Calculated properties

Formula & Space group & System & lab value & Functional & Remark & Result \\
\hline
H$_{8}$N$_{2}$ClF & F-43m, no. 216 & - & - & HSE06+BSE & - & binding energy of the lowest direct exciton 1.032 eV; energy of the lowest bright exciton 6.061 eV; refractive index at 589 nm with excitons 1.667 \\
ZrPdBi$_{2}$O$_{6}$ & C2, no. 5 & manganese-for-zirconium substitution, in the growth that favours it most & - & r²SCAN with HSE06 band edges & further charges may be stable; Its formation energy is below zero at every Fermi level, so either the crystal takes up this defect in bulk, or a competing phase that would limit it isn't listed & formation energy with Fermi level at valence band top (charge +3) -0.41 eV; formation energy with Fermi level at valence band top (charge 0) -0.39 eV; formation energy with Fermi level at valence band top (charge -2) 3.28 eV; formation energy with Fermi level at valence band top (charge -3) 5.09 eV \\
MnGeO3 & C2/c & - & ordered moment = 4.29 μB (for Mn, 4 K, neutron powder diffraction) & r²SCAN+U & - & largest atomic moment 4.22 μB; magnetisation 0.00 T; lead of parallel spins over the best other order -15 meV per magnetic atom \\
GaMnGe & P4/nmm, no. 129 & at 300 K & - & r2SCAN meta-GGA & metallic, and in good metals electrons carry most of the heat; the lattice part leaves out scattering by electrons, so may be too high & electronic thermal conductivity by Wiedemann Franz at 300 K (PBEsol) 8.3 W/(m K); lattice thermal conductivity 5.2 W/(m K); isotopically pure lattice thermal conductivity 5.2 W/(m K); lattice thermal conductivity in 100 nm grains 3.8 W/(m K); lattice thermal diffusivity 2.1 mm²/s; isochoric heat capacity 2.43 MJ/(m³ K); heat capacity weighted anharmonic linewidth percent of frequency 2.4 \\
IrBaF$_{6}$ & R-3m, no. 166 & - & - & r2SCAN meta-GGA & - & hole mass (in the ab plane) 13 m_e; hole mass (along c) 17 m_e \\
Cu2ZnSiTeS3 & Cm & S vacancy, site 2a at 0.86 0 0.71, in the growth that favours it most & - & r²SCAN with HSE06 band edges & further charges may be stable & formation energy with Fermi level at valence band top (charge 0) 1.53 eV \\
SnAl$_{3}$In$_{2}$Ba$_{5}$ & P-6m2, no. 187 & - & - & r2SCAN meta-GGA & - & elastic constant (C11) 51.7 GPa; elastic constant (C12) 12.8 GPa; elastic constant (C13) 23.9 GPa; elastic constant (C33) 55.9 GPa; elastic constant (C44) 17.4 GPa \\
IrRuYP$_{2}$ & I-4m2, no. 119 & - & - & r2SCAN meta-GGA & - & states at the Fermi level 0.32 per eV per atom \\
Mg4TeSe3 & Pmn21 & (210) surface & - & r2SCAN meta-GGA & - & surface energy 0.45 J/m² \\
K$_{2}$Cu$_{3}$Se$_{4}$O$_{12}$ & P-1, no. 2 & - & - & r²SCAN and HSE06 & - & strongest infrared line 688 cm-1; strongest infrared line's intensity 2148 km/mol; total infrared intensity 8105 km/mol; highest polar longitudinal frequency 886 cm-1 \\
SnNpHgCl$_{6}$ & P312, no. 149 & - & - & r²SCAN+rVV10 & - & magnetic moment 0.33 μB per atom \\
AlInMgSc & Pmmm, no. 47 & - & - & r2SCAN meta-GGA & - & nearest neighbours (Mg–In) 3.04 Å; nearest neighbours (Sc–Al) 3.04 Å \\
bcc K & - & - & Young's modulus = 3.53 GPa (bcc), Poisson's ratio = 0.35 (bcc, 298 K, annealed), C11 = 3.7 GPa (bcc, single crystal, 298 K), C12 = 3.14 GPa (cubic, single crystal, 295 K) & rev-vdW-DF2 & - & isotropic Young's modulus 3.18 GPa; isotropic Poisson's ratio 0.363; elastic constant C11 4.2 GPa; elastic constant C12 3.7 GPa; elastic constant C13 3.7 GPa \\
Mg$_{6}$Se$_{4}$TeS & Cm, no. 8 & - & - & r2SCAN meta-GGA & - & hole mass (harmonic mean over directions) 0.597 m_e; shear modulus (Hill average) 17.66 GPa; Young's modulus (Hill average) 47.33 GPa; energy of mixing from Mg3Se2Te and Mg3Se2S in the P3m1 structure 2.528 meV/atom; Poisson's ratio (Hill average) 0.340; longitudinal speed of sound in a polycrystal 4.751 km/s \\
Ba2CeBiO6 & R-3 & - & - & r2SCAN meta-GGA & - & states at Fermi level with spin-orbit coupling 0.42 per eV per atom \\
WIr2Co & Ama2 & - & - & PBEsol+DMFT & - & largest lasting moment of a d shell in the paramagnet 0.311 μB; largest instantaneous moment of a d shell 1.497 μB; mass enhancement of the quasiparticles 1.318 \\